Simulation summary

Calculations on monoclinic iron phosphate in P2_1/c with HSE06 yield a largest absolute integrated magnetization in any Fe atomic sphere of 3.94 μ_B and a largest absolute integrated magnetization in any O atomic sphere of 0.11 μ_B. Measurements on FePO4 (Pnma) find an ordered moment of 4.15 μB (for Fe, at 2 K, by neutron diffraction, on a powder).

With r2SCAN+U, we obtain for RbCr3O5 in C2/m a V/N of 11.7 Å³ per atom.

Calculations on KZrVO5 in C2/c with r²SCAN yield a n(O 2p) per atom summed over filled states of 4.9 and an occupied O 2p band centre relative to the VBM of -2.32 eV.

Calculations on SnSSe in P2 with LDA (remark: doubtful: the gap is so narrow that the bands may be crossed or inverted) yield a calculated lowest direct bandgap of 0.156 eV.

Calculations on antifluorite Li2O (111) on top of palmierite-type Ba3P2O8 (0001) with r2SCAN+rVV10 with HSE06 band edges yield a valence band offset E_v(Li2O) − E_v(Ba3P2O8) of 1.27 eV and a conduction band offset E_c(Li2O) − E_c(Ba3P2O8) of 0.882 eV.

Calculations on the (111) surface of YIr3B in Pm-3m with r2SCAN+rVV10 yield a vacuum work function of 4.74 eV.

With r²SCAN, we obtain for Al on Sc's site next to a vacancy of Sc in cubic Sc2O3 in Ia-3 a trap level E_t − E_v (0/-3) of 1.16 eV.

Calculations on ordered Ga0.5Al0.5N in Pna2_1 with r2SCAN+rVV10 yield a V/N of 10.8 Å³ per atom.

With r²SCAN, we obtain for Ti2MnIr2AgAl2 in P-4m2 a modulus of the aluminum nuclear quadrupole coupling e²Qq/h of 2.04 MHz and a frequency of the uppermost Al NQR line of 0.599 MHz.

With r2SCAN+rVV10, we obtain for P4mm BaTiO3(100) on F-43m GaAs(100), fit 2 a work of separation (WoS) of 1.31 J/m², a closest atomic contact across the interface of 1.87 Å and an interface dipole of -0.124 eV.

Calculations on Na4SnSi2Se6 in C2 with r2SCAN shifted to the HSE06 gap yield a refractive index n for 589 nm light polarised normal to (001) of 2.61, a refractive index n_b at 589 nm of 2.78 and a RI at 589 nm (along a) of 2.79.

Calculations on RbCr3S5 in C2/m with r²SCAN yield a bulk modulus of 59 GPa.

With r²SCAN, we obtain for yttrium molybdate (Y2Mo3O12) in C2/c an E_above_hull of 0.0 meV/atom, a cohesive energy of the solid of 6.21 eV/atom and a D_calc of 4.80 g/cm³. Measurements on Y2Mo3O12 (tetragonal, P-421m) find a density of 4.79 g/cm³.

With HSE06, we obtain for Zn on Al's site in amorphous HfAl2O5 (remark: this method missed its lab check; a learned potential made the glass; only 2 of 6 sites gave a value) a standard deviation of the vertical -1 → 0 trap level above the valence band edge, taken over sites of 0.06 eV.

With LAK, we obtain for In2GaP2As in Cm a calculated lowest direct bandgap of 1.345 eV.

Calculations on Ir-193 Mossbauer data on Co2Ni2Ir5 in C2/m with r²SCAN yield a site-averaged isomer shift δ_IS (rel. to Ir metal) of 0.57 mm/s.

Calculations on Li3ZrV2Se6 in C2/m with r²SCAN yield a total magnetic moment per atom of 0.00 Bohr magnetons per atom.

With r2SCAN + spin-orbit coupling, we obtain for Cs2KNaTe2 in Ibam a hole-band spin splitting of 0.00 meV, a linear spin-splitting coefficient for holes of 0.00 eV Å, a conduction-band spin splitting of 0.00 meV and a conduction-band spin-splitting coefficient α of 0.00 eV Å.

With r²SCAN, we obtain for the (210) surface of TiW2Au in P4_2/mmc a vacuum work function of 4.42 eV.

With r²SCAN, we obtain for Hf2TiO6 in P4_2/mnm an electron-phonon contribution to the band gap temperature coefficient at room temperature (fixed lattice) of -0.31 meV/K, a band gap ZPR at fixed lattice parameters of -586 meV and a vibrational correction to the static bandgap at room temperature without lattice expansion of -623 meV.

With r2SCAN+U+rVV10, we obtain for Cs3Mn2Br8 in R-3m a mean atoms-in-molecules (AIM) basin volume for Cs of 39.2 Å³, a mean atoms-in-molecules (AIM) basin volume for Mn of 14.1 Å³ and a mean atoms-in-molecules (AIM) basin volume for Br of 42.0 Å³.

Calculations on Mo12IrPt3 in Fm-3 with rMS-RPBEl yield a near-Fermi-level density of states (DOS, window half-width ≈ 0.4 eV) of 1.025 states/eV per atom.

With HSE06, we obtain for SrAgAs in I4_1md a calculated energy band gap of 0.34 eV.

With r2SCAN+rVV10, we obtain for Ge2SeS3 in Cm an elastic constant C46 of 2.2 GPa.